MgCdSn2As4 (space group I-4), at 300 K by r²SCAN+rVV10 -> intragrain lattice thermal conductivity along a for a grain size of 100 nm 3.2 W/mK, lattice thermal conductivity along the b axis within a single 100 nm grain 3.2 W/mK, κL ∥ c (within one 100 nm grain) 2.7 W/mK
Ba2YbBiO6 (space group R-3) by r2SCAN meta-GGA -> valence-band separation Ev1 − Ev2 within the VBM spin channel 0.04 eV
As4Se3 (space group R-3m), at 1.5 GPa by r²SCAN+D3(BJ) -> relative volume variation -4.105 %
hexagonal Sc3In by DFT-LDA (remark: doubtful: it includes the strain energy of another functional's geometry) -> heat of formation -0.32 eV/atom
TiMoMgC (space group P63mc) by PBEsol+DMFT -> largest long-lived d-shell local moment in the paramagnetic state 0.108 μB, largest instantaneous d-shell magnetic moment 1.758 μB, quasiparticle mass renormalisation 1.111
C4H21NO6 (space group P21/m) by r²SCAN+D4 -> conduction-band effective mass 0.86 m_0
MgSi2B12 (space group Pnma), point defect Al(Si), site 4c at 0.08 0.25 0.87 by r²SCAN with HSE06 band edges -> number of unpaired spins in charge state 0 1, number of unpaired spins in charge state -1 0.00
SrGa4Se7 (space group C2/c) by MACE-MPA-0+D3(BJ) (machine-learned potential) -> heat of formation -0.82 eV/atom
Ir3Ge7 (space group Im-3m) by r2SCAN meta-GGA -> G-modulus 100 GPa, modulus of elasticity in tension 249 GPa
TiIrPdAl (space group F-43m) by r2SCAN meta-GGA -> optical dielectric constant (real part, 633 nm) 6.6, imaginary part of the dielectric function at 633 nm 11
La8MgGa2 (space group Immm) by r2SCAN meta-GGA -> bandwidth of hyperbolic dispersion 0.00 eV, absorptive part ε2 of the interband dielectric function averaged from 800 to 2500 nm 54
YAgIn (space group P63/mmc) by r2SCAN meta-GGA -> Y 4d partial density of states at the Fermi level per eV per Y atom 0.94, Ag 4d partial density of states at the Fermi level per eV per Ag atom 0.091, In 5s partial density of states at the Fermi level per eV per In atom 0.017, In 5p partial density of states at the Fermi level per eV per In atom 0.50
RbGaS2 (space group C2/c) by r²SCAN+rVV10 -> minimum gallium–sulfur bond distance d_min 2.27 Å, minimum rubidium–sulfur bond distance d_min 3.31 Å
Ba2Ge2Te5 (space group Pna21), (1 0 0) slab, top layer 2 Te, then Ba by r²SCAN+rVV10 -> surface energy γ 0.50 J/m^2
Ca2PI (space group R-3m) by the study of doping limits (r²SCAN+rVV10, against HSE06's band edges) -> n-type doping limit below the conduction band minimum -0.65 eV, EF − EV at the p-type doping limit 0.39 eV, max(n-type doping limit below CBM, p-type doping limit above VBM) 0.39 eV
Mn2Te3 (space group P-31c), double counting: fixed, kelvin: 600 by r²SCAN+DMFT at 600 K with a fixed double counting, paramagnetic -> energy gap from paramagnetic DMFT 0.0 eV, largest screened local moment along one axis from paramagnetic DMFT 3.76 μB, largest equal-time local moment ⟨m_z²⟩^(1/2) from dynamical mean-field theory (DMFT) 3.90 μB
Ti2Ta5V2Ge3C6 (space group P63/mmc) by r2SCAN meta-GGA -> mass density 10.31 g/cm³, ΔE vs. competing phases 22 meV per atom, crystal binding energy relative to isolated atoms 7.10 eV/atom, DOS(EF) 0.41 per eV per atom
Sr2In2O5 (space group C2/m) by r2SCAN meta-GGA -> ΔE_hull 87 meV per atom, crystal binding energy relative to isolated atoms 4.83 eV/atom, mass density 6.04 g/cm³
Ta4MnNi (space group I422) by r2SCAN meta-GGA -> bulk resistivity times mean free path along the axis where the product is largest 19.3 ×10⁻¹⁶ Ω m², charge-current spin polarization Pj 36 %
BaCa2Se3 (space group P-3m1), (10-10) surface, ending in half a plane of BaSe over CaSe by r²SCAN+rVV10 -> occupied surface-state energy relative to the VBM 0.23 eV, half the trace of the surface stress tensor (tensile positive) 0.0 N/m
La6SeBr8 (space group R-3) by r²SCAN+rVV10 -> heat of formation -1.93 eV/atom
K8SrPb3Cl16 (space group C2/m) by r²SCAN+rVV10 -> mass density 3.09 g/cm³, ΔE vs. competing phases 15 meV per atom, crystal binding energy relative to isolated atoms 3.51 eV/atom
TiRu6Ga5 (space group Cmmm) by r2SCAN meta-GGA -> minimum ruthenium–gallium bond distance d_min 2.56 Å, minimum titanium–ruthenium bond distance d_min 2.63 Å
LiNbO3 (space group P21/c) by r2SCAN meta-GGA -> mean Bader effective charge QB of Li 0.91 e, mean Bader effective charge QB of Nb 2.85 e, mean Bader effective charge QB of O -1.25 e
Hf2RhAu3 (space group P4mm) by r2SCAN meta-GGA -> phonon cutoff energy 23 meV
Y3RhAu2In3 (space group P-62m) by r2SCAN meta-GGA -> modulus of the indium nuclear quadrupole coupling e²Qq/h 31.9 MHz, highest zero-field quadrupole resonance frequency of the In nuclei 5.29 MHz
Sc2AlGe2 (space group P4/mbm) by r2SCAN meta-GGA -> bulk modulus B0 99 GPa
Cs2Al2O(AsO4)2 (space group P-1) by r2SCAN meta-GGA -> lattice vibrational free energy at 50 K 72 meV per atom, lattice vibrational free energy at 100 K 69 meV per atom, lattice vibrational free energy at 200 K 55 meV per atom, lattice vibrational free energy at 298 K 34 meV per atom, lattice vibrational free energy at 600 K -65 meV per atom, lattice vibrational free energy at 1000 K -250 meV per atom
B5As3Sb2 (space group C2) by DFT (PBEsol) -> bulk modulus B0 124 GPa
Y2ZrN3 (space group I4/mmm) by r2SCAN meta-GGA -> mass density 6.31 g/cm³, ΔE vs. competing phases 33 meV per atom, crystal binding energy relative to isolated atoms 6.66 eV/atom, DOS(EF) 0.18 per eV per atom
Ba4RhSbO8 (space group Cmmm) by HSE06 + spin-orbit coupling -> intrinsic Seebeck coefficient at 900 K with DOS scattering -1073 μV K⁻¹
magnetite (Fe3O4) by r2SCAN meta-GGA -> volume 10.4 A^3/atom; vs measured: volume 10.57 Å³/atom (diffraction)